crystal; space group; system; method; remark; average volume per atom [Å3/atom]; measured
Mg2YZn3; P4/mmm; -; LDA; -; 18; -
MgIn; I41/a; -; r2SCAN; -; 24; MgIn (P4/mmm): volume 23.03 Å³/atom (diffraction)
NaCl3; R-3m; uniaxial strain ε = -1% along [1-100]; PET-OMat-S (machine-learned potential); -; 31; -
NiPt15Si24; P3m1; -; r2SCAN; -; 16; -
NiAuGa4; P4/mmm; -; r2SCAN; -; 17; -
Tl3Ba2PaS6; C2/m; -; r2SCAN+rVV10; -; 30; -
Sn3Ge12C; P3m1; -; r2SCAN; -; 24; -
Ac2YTl3Te6; C2/m; under biaxial strain of +1% in the (010) plane; r2SCAN; -; 39; -
K2Sr3Si8; P-43m; -; r2SCAN; -; 29; -
LaYMgO4; P21/c; -; r2SCAN; -; 14; -
V0.5Cr1.5WO6; P42/mnm; random alloy; r2SCAN+U; -; 10; -
MgCN2; R-3m; -; PBEsol; doubtful: it relaxed to a cell whose proportions differ from the given one's by over 8%; 11; -
YCuNiB2C; I-4m2; -; LAK; -; 11; -
AgCuIn2; P-6m2; -; PBEsol; -; 19; -
Si3GeS4; C2; -; r2SCAN+D3(BJ); -; 24; -
BeHg2ZnTe4; R3m; -; vdW-DF2; -; 34; -
Sr3EuCl8; I4/mmm; -; r2SCAN+rVV10; -; 28; -
YZnAsO; P4/nmm; -; r2SCAN; -; 17; -
ScIr3B2; P6/mmm; -; r2SCAN; -; 13; -
Fe6Ni5Ga; Immm; -; r2SCAN; -; 11; -
HfFeRhGa; F-43m; -; r2SCAN; -; 14; -
BaAg3Ga; I4mm; -; r2SCAN-L; -; 25; -
CuHfAs2; R-3m; -; BEEF-vdW; -; 19; -
PtHg2Zn3; P4/mmm; -; HSE06; -; 17; -